With r2SCAN meta-GGA, we obtain for Ba2RhPdGa6 [R-3m] a volume of 22.3 Å³ per atom.

Calculations on monoclinic C$_6$H$_4$S$_4$ [P2$_1$/c] (at 6 GPa) with rVV10 yield a volume of 11.1 Å³ per atom. When C6H4S4 (P21/c) at ambient pressure is measured, the volume is 13.96 Å³/atom (150 K, diffraction).

With DFT (PBEsol), we obtain for hexagonal strontium hafnium oxide (SrHfO$_3$) [P6$_3$mc] (at 15 GPa) a volume of 13.3 Å³ per atom.

With r2SCAN meta-GGA, we obtain for monoclinic intermetallic Zr$_2$Pt$_2$Ga [C2/c] a volume of 18.0 Å³ per atom.

Calculations on V4SiSe4 [Pbam] with r2SCAN+rVV10 yield a volume of 19.7 Å³ per atom.

Calculations on tetragonal ordered Ta$_{0.5}$Nb$_{0.5}$Mo$_3$ [P4/mmm] with HISS yield a volume of 15.8 Å³ per atom.

With r2SCAN+rVV10, we obtain for orthorhombic GaInGeTe [Pmma] a volume of 29.5 Å³ per atom.

Calculations on TaIr [Pnma] with DFT (PBEsol) yield a volume of 15.9 Å³ per atom. Experimentally, TaIr (Pmma) has a volume of 15.47 Å³/atom (diffraction).

Calculations on hexagonal scandium boride (ScB) [P-6m2] with r2SCAN meta-GGA yield a volume of 13.6 Å³ per atom.

Calculations on tetragonal CuYOSe [P4/nmm] (at 2.5 GPa) with r2SCAN+rVV10 yield a volume of 15.7 Å³ per atom.

With r2SCAN meta-GGA, we obtain for Na2TlPSe4 [I-42m] a volume of 28.3 Å³ per atom.

With HSE06 hybrid DFT, we obtain for orthorhombic lithium nickel oxide (LiNi$_2$O$_4$) [Imma] a volume of 9.1 Å³ per atom.

Calculations on monoclinic indium gallium aluminum phosphide (In$_3$GaAlP$_5$) [Cm] with PET-OMat-S (machine-learned potential) yield a volume of 24.0 Å³ per atom.

Calculations on CaLa2O4 [Fd-3m] with DFT (PBEsol) yield a volume of 18.2 Å³ per atom.

Calculations on monoclinic Tl$_3$KTe$_2$SeS [P2$_1$] with r2SCAN+rVV10 yield a volume of 30.4 Å³ per atom.

With r2SCAN meta-GGA, we obtain for monoclinic Ag$_2$SeO$_3$ [P2$_1$/c] a volume of 14.5 Å³ per atom. When Ag2SeO3 (P21/c) is measured, the volume is 14.53 Å³/atom (diffraction).

Calculations on tetragonal intermetallic ScMg$_2$Zr [P4mm] with r2SCAN meta-GGA yield a volume of 23.1 Å³ per atom.

With MACE-MPA-0 (machine-learned potential), we obtain for tetragonal Ag$_2$MgGeSe$_4$ [I-42m] a volume of 26.8 Å³ per atom.

With r2SCAN+rVV10, we obtain for trigonal thallium lead praseodymium bromide (TlPbPrBr$_6$) [P-31c] a volume of 38.3 Å³ per atom.

With BLYP, we obtain for orthorhombic intermetallic LaCoIr [Imma] a volume of 18.6 Å³ per atom.

Calculations on rhombohedral zirconium iron boride (Zr$_3$Fe$_7$B$_2$) [R-3m] with r2SCAN meta-GGA yield a volume of 12.9 Å³ per atom.

With DFT-LDA, we obtain for kotoite-type Mg$_3$B$_2$O$_6$ a volume of 9.0 Å³ per atom. In experiments on Mg3B2O6 (Pnnm), the volume is 9.29 Å³/atom (diffraction).

Calculations on NaLiHfF6 [P-31c] with r2SCAN meta-GGA yield a volume of 13.0 Å³ per atom.

Calculations on tetragonal intermetallic MgPd$_5$Hg$_2$ [I4/mmm] with GAM (remark: doubtful: it relaxed to a cell whose proportions differ from the given one's by over 8%) yield a volume of 17.7 Å³ per atom.